According to r2SCAN+rVV10, Cs3RuCl6 (C2/m, #12) has a mean spins with what they induce (Ru) of 1 μB. At the DFT-r2SCAN level, NiAs-type CuSn (P63/mmc) shows a plasma energy of 8.3 eV, a root mean square Fermi speed of 1.25 ×10⁶ m/s, a coupling weighted logarithmic mean phonon energy of 11 meV, a coupling weighted root mean square phonon energy of 13 meV, a lambda times mean square phonon energy of 62 meV² and a phonon energy below which half of lambda lies of 12 meV. At the DFT-r2SCAN level, BaTaS3 (Pm-3m) shows a mean Bader basin volume (Ba) of 26.0 Å³, a mean Bader basin volume (Ta) of 12.3 Å³ and a mean Bader basin volume (S) of 25.5 Å³. According to DFT-r2SCAN, the (0001) surface of Cs2RbK6P3 (P-3m1) has a surface energy of 0.10 J/m2. At the r2SCAN+rVV10 level, Ba2SiTe2Se2 (P2_1/m, #11) shows a mean phonon frequency (Ba) of 78 cm-1, a mean phonon frequency (Si) of 347 cm-1, a mean phonon frequency (Te) of 86 cm-1 and a mean phonon frequency (Se) of 135 cm-1. According to r2SCAN+U+rVV10, FeH10C8O12 (P-1, #2) has an elastic constant (C44) of 24.9 GPa, an elastic constant (C55) of 21.3 GPa, an elastic constant (C66) of 35.2 GPa, an elastic constant (C14) of 0.9 GPa, an elastic constant (C15) of 7.4 GPa and an elastic constant (C16) of -34.2 GPa. At the r2SCAN+rVV10 level, KTlCl4 (I4_1/a, #88) shows a bulk over shear modulus of 2.61, a longitudinal sound speed of 2.73 km/s, a transverse sound speed of 1.37 km/s, a mean sound speed of 1.54 km/s, a Debye temperature of 148 K and a minimum lattice thermal conductivity of 0.32 W/(m K). At the DFT-r2SCAN level, a C11b molybdenum disilicide(001) slab shows a surface energy of 2.46 J/m2. At the DFT-r2SCAN level, Li2S2O7 (Pnma, #62) shows an elastic constant (C44) of 22.1 GPa, an elastic constant (C55) of 19.7 GPa and an elastic constant (C66) of 18.6 GPa. According to r2SCAN with spin–orbit coupling, MgBeSi2P4 (I-4, #82) has a undoped conductivity over relaxation time (a, 900 K) of 0.00068 ×10¹⁸ per Ω m s and a undoped conductivity over relaxation time (c, 900 K) of 0.00053 ×10¹⁸ per Ω m s. At the r2SCAN with HSE06 band edges level, the Ti4P3/O-terminated diamond(100) interface (remark: this method failed its lab check) shows an electron barrier of 3.01 eV and a hole barrier of 2.29 eV. According to r2SCAN with spin–orbit coupling, tetragonal CsAuCl3 perovskite (I4/mmm) (remark: The undoped crystal's own electrons and holes change the coefficient by 10 μV/K or more up to 10¹⁸ per cm³ at 600 K and up to 10¹⁹ at 900 K, and the second set's often at heavier doping and lower temperature too. Those values, of which some even have their sign reversed, hang on the gap, and on giving electrons and holes the same relaxation time. r2SCAN usually makes a gap too narrow. HSE06 gives these bands a gap of 0.94 eV) has a undoped conductivity over relaxation time (300 K) of 0.00031 ×10¹⁸ per Ω m s, a undoped conductivity over relaxation time (600 K) of 0.12 ×10¹⁸ per Ω m s and a undoped conductivity over relaxation time (900 K) of 1.0 ×10¹⁸ per Ω m s. According to DFT-r2SCAN, Y11Al20MoO48 (F222, #22) has a density of 4.58 g/cm³ and a cohesive energy of 6.72 eV/atom. According to r2SCAN+rVV10, amorphous Bi16Nb15Te69 oxide (remark: a learned potential made the glass) has a harmonic heat capacity (100 K) of 0.177 J/(g K), a harmonic heat capacity (150 K) of 0.242 J/(g K), a harmonic heat capacity (200 K) of 0.290 J/(g K), a harmonic heat capacity (250 K) of 0.325 J/(g K), a harmonic heat capacity (300 K) of 0.351 J/(g K) and a harmonic heat capacity (400 K) of 0.385 J/(g K). At the DFT-HSE06 level, ferroelectric perovskite cadmium titanate (Pna2_1, #33) shows a computed band gap of 3.94 eV. In experiments on CdTiO3 (Pnma), the band gap is 2.8 eV (powder, diffuse reflectance). At the HSE06 with r2SCAN's spin-orbit shift level, the 2D heterostructure PtSSe/ZrSSe shows a computed lower sheet's gap of 1.38 eV and a computed upper sheet's gap of 2.11 eV. According to DFT-HSE06, Ag2PdSn (Amm2) (on the lattice of Ag2InSn) has a computed band gap of 0.00 eV. According to DFT-r2SCAN, BaCa4Au5 (P4/mmm) has an interband ε2 (0.5 eV) of 52, an interband ε2 (0.75 eV) of 24, an interband ε2 (1 eV) of 12, an interband ε2 (1.25 eV) of 7.4, an interband ε2 (1.5 eV) of 4.8 and an interband ε2 (2 eV) of 3.7. According to r2SCAN+rVV10 with HSE06 band edges, Fm-3m CaS(100) on P63/mmc InSe(0001) has a valence offset (film less substrate) of 0.07 eV and a conduction offset (film less substrate) of 2.34 eV. According to DFT (LDA), Ga4P2AsSb (I-4, #82) has a mean electron effective mass of 0.05 m_e. At the r2SCAN+rVV10 level, cinnabar (HgS) (P3221) (at 300 K) shows a lattice thermal conductivity of 1.2 W/(m K), an isotopically pure lattice thermal conductivity of 1.2 W/(m K), a lattice thermal conductivity in 100 nm grains of 1.0 W/(m K), a lattice thermal diffusivity of 0.75 mm²/s, an isochoric heat capacity of 1.62 MJ/(m³ K) and a heat capacity weighted anharmonic linewidth percent of frequency of 3.2. According to r2SCAN+rVV10 with HSE06 band edges, P-3m1 Ta2C(0001) on C2/m GaTe(20-1) (remark: this method failed a lab check: a barrier's change between two metals on one substrate) has an electron barrier of 1.10 eV and a hole barrier of 0.55 eV. According to DFT-r2SCAN, Y3Mg3Pt2Au (P-62m, #189) has an elastic constant (C11) of 111 GPa, an elastic constant (C12) of 70.2 GPa, an elastic constant (C13) of 77.7 GPa, an elastic constant (C33) of 105 GPa and an elastic constant (C44) of 31.9 GPa. According to r2SCAN with HSE06 band edges, a vacancy on the H sublattice in calcium acid pyrophosphate (CaH2P2O7) (C2/c, #15) (remark: further charges may be stable) has an emission width at 300 K (electron capture at charge 0) of 0.92 eV. At the DFT-HSE06 level, a vacancy on the Li sublattice in α-lithium orthoborate (on the 4e position, fractional coordinates 0.22, 0.02, 0.89) (remark: further charges may be stable) shows a transition level above valence band (0/-1) of 0.69 eV and a transition level below conduction band (0/-1) of 6.58 eV. According to r2SCAN+rVV10, Cs6H5F (C2/m, #12) has a formation energy of -0.73 eV/atom. According to DFT-r2SCAN, Sc2Pt4GaSn (Amm2, #38) has a states at the Fermi level of 0.33 per eV per atom. According to DFT-r2SCAN, Ra2LaSbO6 (R-3, #148) (remark: doubtful) has an elastic Debye temperature of 364.1 K. At the r2SCAN+rVV10 level, ordered Mg0.5Hg0.5Se (Pmn2_1, #31) shows a bulk modulus of 51 GPa. According to DFT (LDA), TiZrWN3 (P-6, #174) (at the lattice parameters of TiNbWN3) has a density of states within about 0.2 eV of the Fermi level of 0.500 states/eV per atom. According to DFT-r2SCAN, Pt4Mn3Fe (I4/mmm) (on the lattice of Ni4Mn3Fe) (remark: doubtful: it relaxed to a cell whose proportions differ from the given one's by over 8%) has a net magnetic moment of 2.08 μB/atom. At the r2SCAN+U level, Na6NiCl8 (Fm-3m, #225) shows a volume of 22.8 Å³/atom.